Simulation summary

CaAl2Si2-type BaMg2As2 (P-3m1); PET-OMAD-S (machine-learned potential); entropy at 298.15 K 175.10 J/(mol K)
orthorhombic Be₂NiCo₂B (Cmcm), element: Ni; r2SCAN, harmonic; edge wavenumber ratio ν_high/ν_low for the first gap in the r2SCAN lattice vibration spectrum (1 in the absence of a gap) 1.02; E_ZPE (r2SCAN) 68.1 meV per atom; lattice vibrational entropy (r2SCAN, T = 298 K) 99.0 J/(mol K); r2SCAN Ni-projected mean phonon frequency ⟨ω⟩ 249 1/cm; r²SCAN average force constant of nickel 242 N/m; single-axis r.m.s. atomic displacement √⟨u²⟩ of Ni at T = 0 K (r2SCAN meta-GGA) 0.036 angstrom
face-centered cubic lithium (Li); DFT-PBEsol; directionally averaged linear coefficient of thermal expansion (CTE) at 300 K 35.27 ppm/K; Gruneisen gamma at 300 K 0.780; molar heat capacity at constant pressure and 300 K 23.44 J/(mol K); entropy at 298.15 K 26.48 J/(mol K); vs lab value: Li (Im-3m): Grüneisen parameter 0.878 (295 K, measured P-V-T equation of state), heat capacity 24.8 J/(mol K) (298.15 K, evaluated compilation), standard entropy 28 J/(mol K) (298.2 K, heat capacity integration); Li (bcc, Im-3m): linear thermal expansion coefficient 45 10⁻⁶/K (295 K)
O3-TiNaO₂ (R3̄m), double counting: following, kelvin: 600; PBEsol+DMFT at 600 K; share of the density of states projected onto magnetic ions at the poorer gap edge in dynamical mean-field theory (0 if there is no gap or a wide band sets it) 0.0 %; electronic heat capacity coefficient by DMFT 9.6 mJ/(mol K²)